DFT results

- hexagonal TaRu3 in P-6m2, 600 K: DFT-r2SCAN (remark: metallic, and in good metals electrons carry most of the heat; by r2SCAN, their part is 32 W/(m K) at 300 K; the lattice part leaves out scattering by electrons, so may be too high) lattice thermal conductivity κ_L 6.2 W/(m·K), κ_lat without phonon-isotope scattering 6.4 W/(m·K), lattice thermal conductivity κ_L for 100 nm grains 5.4 W/(m·K), lattice thermal diffusivity (D_lat) 2.2 mm²/s, volumetric heat capacity at constant volume 2.79 MJ/(m³ K), anharmonic linewidth/frequency (heat-capacity-weighted, %) 1.7
- orthorhombic Sr6AsS4 in Cmcm: r²SCAN+rVV10 magnetic moment per atom 0.09 μB/atom
- 2H delafossite AuAlO2(10-11) slab, top layer O (out of AuO), then Al, from the bulk band edges: DFT-HSE06 surface EA 5.44 eV
- rhombohedral P4Se3 in R-3m: rVV10 minimum optical phonon frequency ω_min at the Γ point (imaginary modes negative) -31.10 cm-1
- monoclinic Zn4BiSb7 in P2_1, temperature: 300: r²SCAN+rVV10 κ_L along the highest-κ direction at 300 K (r2SCAN, BTE) 5.36 W/(m·K), κ_L (avg., isotopically pure, 300 K, r2SCAN-BTE) 4.90 W/(m·K), four-phonon (4ph) share of scattering among the phonons responsible for heat transport at 300 K from the Peierls–Boltzmann equation in r2SCAN 9.1 %, r2SCAN BTE mean free path Λ_50 at 50% thermal conductivity accumulation at 300 K 191.4 nm, lattice thermal conductivity along the a axis at 300 K from the Boltzmann transport equation with r2SCAN 5.28 W/(m·K), phonon thermal conductivity along b at 300 K from r²SCAN Boltzmann transport calculations 4.08 W/(m·K)
- orthorhombic Zr7In3N2 in Cmmm: DFT-r2SCAN imaginary part of the dielectric constant due to interband transitions at 0.5 eV 51, imaginary part of the dielectric constant due to interband transitions at 0.75 eV 43, imaginary part of the dielectric constant due to interband transitions at 1 eV 30, imaginary part of the dielectric constant due to interband transitions at 1.25 eV 25, imaginary part of the dielectric constant due to interband transitions at 1.5 eV 21, imaginary part of the dielectric constant due to interband transitions at 2 eV 21
- monoclinic BiCdO2I in P2_1/m: r²SCAN+rVV10 zz component of the Bi electric-field-gradient tensor in its principal axis system -35.8 ×10²¹ V/m², (V_xx − V_yy)/V_zz at the Bi site 0.55, abs(C_Q) for Bi 366 MHz, max. NQR freq. (Bi) 59.5 MHz, zz component of the Cd electric-field-gradient tensor in its principal axis system 9.77 ×10²¹ V/m², (V_xx − V_yy)/V_zz at the Cd site 0.25
- monoclinic CoC4N2H8O4 in C2/m, 2D slab, 2-layer: r²SCAN+rVV10 cleaving energy 0.48 J/m^2
- monoclinic SiO2(001) slab in C2/m, top layer half a layer of O, then 2 Si, from the bulk band edges: DFT-r2SCAN surface EA 3.36 eV; vs measured: SiO2 (amorphous): surface electron affinity 0.9 eV (300 K, approximate)
- fergusonite LaNbO4 in C2/c: DFT-r2SCAN (remark: without LO-TO splitting) maximum zone-center phonon frequency (no LO-TO splitting) 802 cm-1; vs measured: highest zone-centre phonon 803.4 cm⁻¹ (monoclinic fergusonite, powder, 300 K, Raman spectroscopy)
- cubic CrMnFeGe in F-43m: DFT-r2SCAN elastic shear modulus 64.2 GPa, tensile modulus 166 GPa, Poisson's ratio (μ) 0.30, mass per unit volume 7.74 g/cm^3, inverse volume compressibility 136 GPa, universal elastic anisotropy index 3.7
- BaMg2Sb2 in C2/c, Te substituting for Sb, 1 in 16: DFT-r2SCAN largest local magnetic moment (spin contribution) 0.021 μ_B